DFT results

BaCu2SnS4 (barium copper tin sulfide) (P3_121) was studied in r2SCAN, where its average longitudinal optical (LO) phonon energy equals 27 meV.
the KTaO3/SrSnO3 heterojunction (substrate: SrSnO3(001)) was studied in a dielectric-dependent hybrid with spin–orbit coupling, where its VBM of KTaO3 relative to SrSnO3 equals 0.499 eV, its theoretical band gap of KTaO3 equals 3.658 eV and its theoretical band gap of SrSnO3 equals 4.281 eV.
Within r²SCAN+D4, In1 K1 O2 (R-3m) is found to have a formation enthalpy of -1.85 eV/atom.
Within r²SCAN+rVV10, Pm-3m Ni3Ge(100) on I4/mmm Bi2O2Se(112) is found to have a smallest cross-interface atomic separation of 1.98 Å.
Within r2SCAN, CuGa2PS2 (I-4m2) is found to have an atomic volume of 19.2 Å³ per atom.
CuIn (P6/mmm) was studied in BEEF-vdW, where its average DOS within approximately ±0.2 eV of the Fermi level equals 0.338 states/eV per atom.
Hydrogen in an interstitial position (H_i) in I1 La1 O9 V2 (Pbcm) (in equilibrium with the host's decomposition products) was studied in r²SCAN with HSE06 band edges (remark: further charges may be stable), where its defect formation enthalpy with the Fermi energy at midgap equals 0.68 eV.
A (102)-oriented surface of defect chalcopyrite cadmium gallium telluride was studied in r²SCAN+rVV10, where its specific surface energy equals 0.50 J m-2.
Within r²SCAN shifted to the HSE06 gap, Ag1 F7 Ir1 (Pnma) is found to have a theoretical onset energy in excess of the band gap Eg of 0.01 eV, a direct optical absorption onset E_onset at 10 μm⁻¹ of 1.63 eV and an ideal PCE at 0.5 μm absorber thickness (direct transitions only) of 30.7 %.
The (0001) surface of WCoP2 (P63/mmc) (ending in half a plane of Co over P) was studied in r2SCAN, where its specific surface energy equals 2.49 J m-2.
rock salt indium monoarsenide was studied in HSE06, where its average DOS within approximately ±0.2 eV of the Fermi level equals 0.461 states/eV per atom and its ⟨vF⟩ equals 9.643 10⁵ m/s.
Within r²SCAN+rVV10, C5H8ClN3 (C2/m) is found to have an avg. Bader vol. (C) of 9.2 Å³, an avg. Bader vol. (H) of 4.3 Å³, an avg. Bader vol. (N) of 14.8 Å³ and an avg. Bader vol. (Cl) of 33.0 Å³.
Within r²SCAN+rVV10, C12H8Cl2N2 (P2_1/c) is found to have a hull distance of 385 meV/atom, a cohesive energy (E_coh) of 5.11 eV/atom and a ρ of 1.64 g/cm3.
Holes in CaWO4 (calcium wolframate) (I4_1/a) was studied in HSE06 with spin–orbit coupling, where its thermoelectric power (TEP) at 600 K with doping of 1e+18 per cubic centimetre equals 808 uV/K, its thermoelectric power (TEP) at 600 K with doping of 1e+19 per cubic centimetre equals 610 uV/K, its thermoelectric power (TEP) at 600 K with doping of 1e+20 per cubic centimetre equals 412 uV/K and its thermoelectric power (TEP) at 600 K with doping of 1e+21 per cubic centimetre equals 222 uV/K.
In experiments on unstrained CsMnBr3 (P63/mmc), the ordered moment is 3.3 μB (for Mn, extrapolated to 0 K, by neutron scattering). Within AM05+U+SOC, CsMnBr3 (caesium manganese bromide) (P6_3/mmc) (biaxially strained by -2% in the (0001) plane) (remark: not the ground state) is found to have a highest spin magnetic moment among all atomic sites of 4.600 μ_B and a maximum on-site orbital magnetic moment (absolute value) of 0.007 μ_B.
Within r2SCAN, Ac1 In1 O4 Sr1 (I4mm) is found to have a one-third of the trace of the high-frequency dielectric tensor of 4.040, a polarization-averaged long-wavelength refractive index of 2.010 and a birefringence n∥ − n⊥ relative to the optic axis of 0.035.